Computed values

We ran r2SCAN, Reuss's bound at 300 K on zircon-type VDyO4 and found that its compression modulus is 139 GPa. In experiments on it, the bulk modulus is 140 GPa (from the elastic constants).
When VAg7F12 in R-3 is calculated with DFT-r2SCAN, the compression modulus is 42 GPa.
When Cd6BeSe7 in R3 is calculated with PET-OMAD-S+D3(BJ) (machine-learned potential), the compression modulus is 59 GPa.
When RhRuSrSi2 in I-4m2 is calculated with PET-OMat-S (machine-learned potential), the compression modulus is 84 GPa.
We ran DFT-PBEsol on MgSn3S4 in Pm-3m and found that its compression modulus is 63 GPa.
When NbGaS2 in P-6m2 is calculated with DFT-r2SCAN, the compression modulus is 52 GPa.
When NaKSe3 in Cmc21 is calculated with DFT-r2SCAN, the compression modulus is 15 GPa.
When AgYCa2Se4 in P2/m is calculated with r2SCAN+rVV10, the compression modulus is 61 GPa.
We ran DFT-r2SCAN on Rh3LaB2 in P6/mmm and found that its compression modulus is 210 GPa.
When Ti30TmC31 in R-3 is calculated with DFT-r2SCAN, the compression modulus is 257 GPa.
When Hf2CuAs4 in P-4m2 is calculated with DFT-r2SCAN, the compression modulus is 116 GPa.
We ran DFT-r2SCAN on RuRhS4 in P21/c and found that its compression modulus is 154 GPa.
We ran r2SCAN+rVV10 on La8As3Te4S in R-3m and found that its compression modulus is 66 GPa.
When YIrGa4 in Cmcm is calculated with DFT-r2SCAN, the compression modulus is 104 GPa.
When Cr3B4 in Immm is calculated with DFT-PBEsol, the compression modulus is 319 GPa.
We ran DFT-r2SCAN on Ir2Mn in C2/m (remark: not the ground state; doubtful) and found that its compression modulus is 358 GPa.
When Rh3FeMg2 in P4/mmm is calculated with DFT-r2SCAN, the compression modulus is 150 GPa.
When Sr4BaO5 in R-3m is calculated with r2SCAN+U, the compression modulus is 89 GPa.
We ran r2SCAN+rVV10 on Sn2PbGeTe4 in Cm and found that its compression modulus is 36 GPa.
We ran r2SCAN+U+rVV10 on TiZr2Cl6 in P63/m and found that its compression modulus is 35 GPa.
When Re2P in Pnma is calculated with optB86b-vdW, the compression modulus is 308 GPa. Measurements on it find a bulk modulus of 304 GPa (powder).
We ran r2SCAN+rVV10 on C9H8N2O6 in P-1 and found that its compression modulus is 17 GPa.
When MgScCa in P4/nmm is calculated with DFT-r2SCAN, the compression modulus is 32 GPa.
When BaC4O4 in I4/mcm is calculated with DFT-r2SCAN, the compression modulus is 53 GPa.
When Cu3IrSc4 in I4/mmm (I4/mmm ordered phase, 50% dissimilar pairs) is calculated with DFT-PBEsol, the compression modulus is 115 GPa.
We ran r2SCAN+D4 on Al2MnO4 spinel in Fd-3m and found that its compression modulus is 204 GPa. As measured, it has a bulk modulus of 200 GPa (single crystal, Brillouin scattering).
We ran DFT-r2SCAN on Al2Sr3O6 in R3 and found that its compression modulus is 93 GPa.
We ran r2SCAN+rVV10 on NaC10NF14 in P-1 and found that its compression modulus is 16 GPa.
When InAu2LaSi in P4/nmm is calculated with DFT-r2SCAN, the compression modulus is 100 GPa.
When SrCuO2 in P4/mmm (on the lattice of SrAgO2) is calculated with DFT-r2SCAN, the compression modulus is 63 GPa.
We ran DFT-r2SCAN on tau-AlNi20B14 and found that its compression modulus is 270 GPa.
When Sn2AuZr in P4/nmm is calculated with DFT-r2SCAN, the compression modulus is 103 GPa.